Mo (space group Im-3m), dilute Pd solute by r2SCAN (remark: it replaces Mo) → heat of solution from its element 0.94 eV, heat of solution at saturation 1.06 eV, change of volume -0.6 Å³ per solute atom, strongest binding with a neighbouring vacancy 0.48 eV
ScRh5 (space group Cmmm) by r²SCAN+rVV10 → bulk modulus 232 GPa
ordered AcGa0.5Al0.5O3 (space group Fm-3m, #225) by r2SCAN → energy above hull 0.0 meV/atom, cohesive energy 6.33 eV/atom, density 9.04 g/cm³, formation energy with spin-orbit coupling -3.277 eV/atom
Ag3SiP7 (space group P21/m, #11) by r2SCAN → elastic constant (C11) 156 GPa, elastic constant (C12) 58.1 GPa, elastic constant (C13) 38.0 GPa, elastic constant (C22) 153 GPa, elastic constant (C23) 32.4 GPa, elastic constant (C33) 155 GPa
lithium chromium sulfide (LiCr2S4) (space group Fd-3m, #227) by HSE06 → calculated gap of one spin 2.80 eV
ordered AlTlS0.5Se1.5 (space group P3m1, #156) by PET-OMat-S (machine-learned potential) → lowest optical phonon at the zone centre (negative if imaginary) 29.09 cm⁻¹
manganese disulfide (MnS2) (space group P21/m, #11) by r²SCAN+rVV10 → nearest neighbours (Mn–S) 2.33 Å
potassium bismuth copper bromide (KBiCuBr6) (space group C2, #5) by r²SCAN+U+rVV10 → net moment 0.00 μB/atom
InSbO4 (space group P21/c), holes by HSE06 + SOC → Seebeck coefficient at 900 K (doping 1e+18 per cm³) 760 μV/K, Seebeck coefficient at 900 K (doping 1e+19 per cm³) 562 μV/K, Seebeck coefficient at 900 K (doping 1e+20 per cm³) 366 μV/K, Seebeck coefficient at 900 K (doping 1e+21 per cm³) 190 μV/K
GdMnO3 (space group Pnma) by vdW-DF-cx → lattice constant a 5.617 Å, lattice constant b 7.573 Å, lattice constant c 5.291 Å; vs experimental value: a = 5.318, b = 5.866, c = 7.431 Å (orthorhombic distorted perovskite (Pbnm), single crystal, Pbnm setting, on the paper's own axes)
CoPd3 (space group P4/mmm), (102) surface, ending in Pd over CoPd by r2SCAN → outer atoms move out from slab middle (Pd) -0.01 Å
C5H6O7U (space group P21, #4) by r²SCAN+rVV10 → calculated band gap 2.75 eV
AlLi2BS4 (space group I-4, #82) by MACE-MPA-0+D3(BJ) (machine-learned potential) → lowest optical phonon at the zone centre (negative if imaginary) 129.1 cm⁻¹
yttrium iridium phosphide (YIr3P) (space group I4mm, #107) by r2SCAN → elastic constant (C11) 299 GPa, elastic constant (C12) 183 GPa, elastic constant (C13) 178 GPa, elastic constant (C33) 358 GPa, elastic constant (C44) 78.4 GPa, elastic constant (C66) 132 GPa
Sr7Mg16PdO24 (space group Fmm2) by PBE0 → energy of formation -2.61 eV/atom
Pt3Ag (space group Cmmm) by r2SCAN → electrons per atom (filled shells, Pt 5d) 9.0, band centre from the Fermi level (filled shells, Pt 5d) -3.04 eV, electrons per atom (filled shells, Ag 4d) 9.8, band centre from the Fermi level (filled shells, Ag 4d) -4.29 eV
tetrapalladium sulfide (Pd4S) (space group P-421c, #114), (1 0 0) slab, terminated by half a plane of S, with Pd beneath by r2SCAN → outer atoms move out from slab middle (S) -0.14 Å
FeLi4GeO6 (space group C2, #5) by r²SCAN+U → hole mass (along b) 1.8 m_e, hole mass (at 14° from the normal to the ab plane) 2.5 m_e, hole mass (at 14° from a) 39 m_e
magnesium molybdate (MgMoO4) (space group Cmcm, #63), valence-band holes by r²SCAN + SOC → Seebeck coefficient at 300 K (doping 1e+18 per cm³) 566 μV/K, Seebeck coefficient at 300 K (doping 1e+19 per cm³) 370 μV/K, Seebeck coefficient at 300 K (doping 1e+20 per cm³) 185 μV/K, Seebeck coefficient at 300 K (doping 1e+21 per cm³) 65 μV/K
AgC2O2 (space group P21/c, #14) by r²SCAN + SOC → undoped Seebeck coefficient (900 K) -736 μV/K
gadolinium iron oxide (Gd4Fe4O11) (space group P1, #1) by r2SCAN → mean field temperature 642 K, Curie Weiss temperature -222 K
tetragonal SrTiO3 (space group I4/mcm), W substituting for Sr, 1 in 8 by EV93 (remark: doubtful: differences from other cells or methods may come from unequal k-meshes, smearings or other settings) → largest spin moment on one atom 2.045 μB
sodium mercury germanide (Na2HgGe) (space group P63/mmc, #194), (0001) slab by r²SCAN+rVV10 → surface energy 0.33 J/m2
Sc-Zr compound ScZr4 (space group Imma, #74) by r2SCAN → colour CIELAB (L*) 79, colour CIELAB (a*) 0.00, colour CIELAB (b*) -1, colour CIELAB (C*) 1